Calculated properties

With DFT (r2SCAN), we obtain for the (010) surface of V4C3 (Cmmm) (ending in V2C2 over V2C) a work function Φ of 4.0 eV.

With DFT (PBEsol), we obtain for rock-salt calcium oxide (Fm-3m, no. 225) (uniaxial strain ε = -0.8% along [110]) a lowest ω_opt(Γ) (< 0 if imaginary) of 271.3 1/cm, a mean clamped-ion dielectric constant of 3.855 and a long-wavelength refractive index n∞ averaged over polarisation directions of 1.963. When unstrained CaO (Fm-3m) is measured, the electronic permittivity is 3.28 (square of refractive index, labelled sodium D line) and the refractive index is 1.838 (free lime in clinker).

Calculations on Nb at the Te position in ordered AgTe₀.₅S₁.₅ (Cc, no. 9) with r2SCAN with HSE06 band edges yield an ε(+/0) − Ev of 0.99 eV, an Ec − ε(+/0) of 1.29 eV, an ε(0/−) − Ev of 1.42 eV and an Ec − ε(0/−) of 0.85 eV.

With r2SCAN+rVV10, we obtain for NiPdS4 (C2/c) (at 300 K) a heat-carrier mean free path (median) of 36 nm, a median vg (heat carriers) of 3.5 km s⁻¹ and a median lifetime of heat-carrying phonons of 9.7 ps.

With DFT (r2SCAN), we obtain for GaNiLa (Pnma, no. 62) a real permittivity ε′ at 633 nm of 3.8 and an imaginary permittivity ε″ at 633 nm of 22.

With DFT (r2SCAN), we obtain for M′-type neodymium tantalate (absolute temperature 600 K) a heat-carrier mean free path (median) of 14 nm, a median vg (heat carriers) of 2.8 km s⁻¹ and a median lifetime of heat-carrying phonons of 4.5 ps.

With DFT (r2SCAN), we obtain for MnCrAs(1 0 1) surface (P4/nmm, no. 129) (Mn termination above Cr) a work function Φ of 4.5 eV.

Calculations on Co7AgCuSn3 (Imm2) with hybrid DFT (HSE06) yield a formation enthalpy of -0.1 eV per atom.

With DFT (r2SCAN), we obtain for V4O7 (P-1) a mean atomic volume of 10 Å³ per atom. In the lab, it shows a volume of 9.82 Å³/atom (diffraction).

With r2SCAN+rVV10, we obtain for YPSe₂S₂ (P-1, no. 2) an electric field gradient (EFG) Vzz at yttrium nuclei of -4.42 ×10²¹ V/m², a (Vxx − Vyy)/Vzz at the Y site of 0.74, an electric field gradient (EFG) Vzz at phosphorus nuclei of -1.85 ×10²¹ V/m² and a (Vxx − Vyy)/Vzz at the P site of 0.23.

Calculations on InCoYLa₂ (P4/mmm, no. 123) with DFT (r2SCAN) yield an electric field gradient (EFG) Vzz at lanthanum nuclei of 24.2 ×10²¹ V/m², a (Vxx − Vyy)/Vzz at the La site of 0.54, a La NQCC (absolute value) of 121 MHz, a La NQR frequency ν_NQR (highest line) of 25.0 MHz, an electric field gradient (EFG) Vzz at yttrium nuclei of -10.2 ×10²¹ V/m² and a (Vxx − Vyy)/Vzz at the Y site of 0.00.

Calculations on the (311) surface of Sc2CoGa (Fm-3m) with DFT (r2SCAN) yield a work function Φ of 3.6 eV.

With DFT (r2SCAN), we obtain for In₃Pt₄Ba₂Sb (P-4m2, no. 115) a formation enthalpy of -0.8 eV per atom.

With DFT (r2SCAN), we obtain for Ba4Pt2Au (I-42d) a shortest Ba–Pt distance of 3.13 Å and a shortest Ba–Au distance of 3.26 Å.

Calculations on NbMoSe4 (P-6m2) with r2SCAN+rVV10 yield a n(Nb 4d) per atom summed over filled states of 4.1, a niobium 4d band centre (filled states only, Fermi level at zero) of -2.91 eV, a n(Mo 4d) per atom summed over filled states of 5.2, a molybdenum 4d band centre (filled states only, Fermi level at zero) of -2.87 eV, a n(Se 4p) per atom summed over filled states of 4.2 and a selenium 4p band centre (filled states only, Fermi level at zero) of -3.20 eV.

With r2SCAN + spin-orbit coupling, we obtain for holes in orthorhombic SiP2 (Pbam) a highest power factor normalised by the relaxation time at 300 K of 7.9 ×10¹⁰ W/(m K² s), a highest power factor normalised by the relaxation time at 600 K of 17 ×10¹⁰ W/(m K² s) and a highest power factor normalised by the relaxation time at 900 K of 27 ×10¹⁰ W/(m K² s).

With r2SCAN + spin-orbit coupling, we obtain for free carriers (electrons) in PZT 75/25 (Pm, no. 6) a (PF/τ)_max (300 K, abs(S) ≥ 100 μV/K) of 11 ×10¹⁰ W/(m K² s).

Calculations on MnPt7 (Fm-3m) with DFT (r2SCAN) yield a phonon cut-off frequency ν_max of 203 1/cm, an arithmetic mean of the phonon frequencies of 126 1/cm, a first-moment Debye temperature of 242 K, a widest phononic band gap of 0 1/cm, a zero-point energy (ZPE) of 23.4 meV per atom and a specific isochoric heat capacity cv at T = 298 K of 0.136 J g⁻¹ K⁻¹.

Calculations on FeNaP₂O₆F₂ (P2₁/c, no. 14) with r2SCAN+U yield a mean atomic volume of 12 Å³ per atom.

Calculations on CuPd₃S (P2₁, no. 4) with DFT (r2SCAN) yield a mean atomic volume of 15 Å³ per atom.

Calculations on the tetragonal Ni₃P(100)/cubic SrTiO₃(100) interface with r2SCAN+rVV10 (remark: this method failed a lab check: work of separation) yield a W_sep of 1.53 J m⁻².

Calculations on Ta5Nb2Pt (C2/m) with DFT (r2SCAN) yield a spectral reflectance R(λ) at 450 nm of 53 %, a spectral reflectance R(λ) at 550 nm of 60 %, a spectral reflectance R(λ) at 633 nm of 65 % and a spectral reflectance R(λ) at 650 nm of 65 %.

With HSE06 + spin-orbit coupling, we obtain for ZnCaSrAsP (Cmc2₁, no. 36) a thermopower S (undoped, T = 900 K) of -219 uV/K.

With r2SCAN+rVV10, we obtain for Sr₃Ba₃As₄P₂ (P-62m, no. 189) (absolute temperature 300 K) a heat-carrier mean free path (median) of 27 nm, a median vg (heat carriers) of 2.0 km s⁻¹ and a median lifetime of heat-carrying phonons of 11 ps.